Calculated properties

r²SCAN+U run on CaCrO3 (C2/c) finished: mean Bader effective charge QB of Ca = 1.61 e, mean Bader effective charge QB of Cr = 2.09 e, mean Bader effective charge QB of O = -1.23 e
PBEsol run on KHg4Bi3 (P4/mmm), (001) plane strained biaxially by -4.5%, remaining dimensions unchanged finished: energy difference ΔE with respect to the unstrained lattice = 42.66 meV per atom, mean biaxial stress (tension positive) = -5.356 GPa
r²SCAN run on ScNi8In3 (P3m1) finished: shortest Ni–Ni bond length = 2.41 Å, nearest-neighbour Ni–In distance = 2.80 Å, nearest-neighbour Sc–Ni distance = 2.82 Å
r²SCAN with HSE06 band edges run on ScWN3 (P2_1/m), N_{i}, chemical potentials set by the host's decomposition products (remark: further charges may be stable) finished: formation energy E_f of the defect with charge +3 for a Fermi level at the top of the valence band = -1.31 eV, formation energy E_f of the defect with charge +2 for a Fermi level at the top of the valence band = -0.20 eV, formation energy E_f of the defect with charge +1 for a Fermi level at the top of the valence band = 0.70 eV, formation energy E_f of the defect with charge 0 for a Fermi level at the top of the valence band = 2.21 eV, formation energy E_f of the defect with charge -1 for a Fermi level at the top of the valence band = 4.49 eV, formation energy E_f of the defect with charge -2 for a Fermi level at the top of the valence band = 7.62 eV
PBEsol run on Sr4BaS5 (I4/mmm) finished: me* = 0.43 m₀
r²SCAN run on LiPd2Be13B2 (P-6m2) finished: volume per atom = 8.6 Å^3/atom
r²SCAN+rVV10 run on Fm-3m MgS(100) covered by C2/m Pt3Si(10-1) finished: minimum interfacial distance = 2.21 Å, interface dipole = 1.20 eV
r²SCAN with HSE06 band edges run on Ca2LaNbO6 (Pc), V_{O}, under growth conditions most conducive to the defect, on the 2a site at (0.39, 0.43, 0.19) (remark: further charges may be stable) finished: formation energy with the Fermi level at midgap = -0.51 eV
PBEsol run on SnGe2SiO8 (P2/m) finished: transverse acoustic velocity vT in polycrystalline form = 4.619 km/s, Debye characteristic temperature from elastic data = 717.8 K
PBEsol run on Ti2VSi2 (P4/mbm), -0.5% strain applied along the [110] axis finished: density of states within about 0.2 eV of the Fermi energy = 0.538 states/eV per atom, energy difference ΔE with respect to the unstrained lattice = 0.299 meV per atom, σ_uniaxial (tensile > 0) = -1.402 GPa
HSE06 run on CaNb4O8 (Cm) finished: calculated E_gap = 0.00 eV
r²SCAN and r²SCAN+rVV10 run on Mg3TeSe2 (Cc) (remark: signs depend on the cell's orientation) finished: clamped-ion electro-optic coefficient r33 = 1.18 pm/V, clamped-ion electro-optic coefficient r11 = -0.80 pm/V, clamped-ion electro-optic coefficient r62 = 0.80 pm/V, clamped-ion electro-optic coefficient r21 = 0.80 pm/V, clamped-ion electro-optic coefficient r42 = -0.57 pm/V, clamped-ion electro-optic coefficient r51 = -0.56 pm/V
r²SCAN run on VMnFe4Si2 (R-3m) finished: volume per atom = 10.8 Å^3/atom
r²SCAN run on Na2SiN2 (Ibam) finished: c-axis hole effective mass = 0.94 m₀, m*h,a = 3.2 m₀, hole mass along the b-axis = 33 m₀
r²SCAN+rVV10 run on Amm2 BaTiO3(100) covered by Fm-3m Al(100) finished: minimum interfacial distance = 1.87 Å, interface dipole = 0.01 eV
r²SCAN run on Rb2KIrH6 (Fm-3m) finished: 1s-projected electron count per H site in the occupied bands = 1.3, occupied H 1s band center relative to the valence band maximum = -2.29 eV
LDA run on α-ZrI2, two-dimensional crystal, 4-layer-thick film (remark: doubtful: the gap is so narrow that the bands may be inverted) finished: hole effective mass (harmonic mean over directions) = 0.725 m₀
r²SCAN run on AgBiP2S6 (P-1) finished: volume per atom = 23.1 Å^3/atom; vs lab value: volume = 21.67 Å³/atom (293 K, diffraction)
r²SCAN+rVV10 run on RbNiSnS3 (P2_1/m) finished: Fermi-level DOS including spin-orbit effects = 0.14 per eV per atom
r²SCAN+rVV10 run on Pmmn TaNi3(100) covered by Pm-3m PdCu3(111) finished: work per unit area to separate the interface into two free surfaces = 4.39 J/m^2, minimum interfacial distance = 2.51 Å, work function difference (film minus the substrate) = -0.01 eV
r²SCAN run on Nb2RhAu2 (Immm) finished: volume-normalised absorption cross-section of a small spherical particle in water over 400–700 nm = 12 μm²/μm³, volume-normalised absorption cross-section of a small spherical particle in water over 700–1350 nm = 3.7 μm²/μm³
r²SCAN+D4 run on D03 Fe3Ga (Fm-3m) finished: total magnetic moment per atom = 1.90 Bohr magnetons per atom
r²SCAN+U run on Na2BaU2O7 (I4/mmm) finished: ΔHf = -3.15 eV atom⁻¹
r²SCAN run on Ba5Bi2OS (P4/mmm) finished: Debye characteristic temperature from elastic data = 192.2 K
r²SCAN, from the Fermi surface run on beta-CoGa finished: direction-averaged plasma frequency = 4.61 eV
r²SCAN run on Zr3O (R-3c) finished: Zr-projected mean phonon frequency = 170 cm-1, O-projected mean phonon frequency = 411 cm-1
r²SCAN run on LaCoSb2(101) (P4/nmm), slab thickness = 11.9 Å finished: density of states within about 0.2 eV of the Fermi energy = 0.430 states/eV per atom, spin polarisation near the Fermi level = -35.95 %, largest local magnetic moment (spin contribution) = 1.484 μ_B
HSE06 run on Cs2KCd2Cl7 (I4/mmm) finished: calculated E_gap = 3.88 eV
r²SCAN run on IrAsSe (Pca2_1), for T = 300 K finished: frequency at which the normalised accumulated lattice thermal conductivity reaches 50% = 73 cm-1, frequency at which the normalised accumulated lattice thermal conductivity reaches 90% = 140 cm-1
HSE06 run on CuHg2Be2GaTe6 (P2_1) finished: calculated smallest valence-to-conduction band separation at the same k-point = 1.43 eV
r²SCAN run on SrRhPtAl5 (Imm2) finished: width of the photon-energy range with hyperbolic dispersion = 0.00 eV, mean imaginary dielectric constant ε₂ due to interband transitions at wavelengths of 800 to 2500 nm = 36
PET-MAD-S 1.6 (machine-learned potential) run on NaAu3ZrTe4 (P-42m), -1.2% biaxial strain parallel to (100) finished: energy difference ΔE with respect to the unstrained lattice = 1.584 meV per atom, mean biaxial stress (tension positive) = -0.674 GPa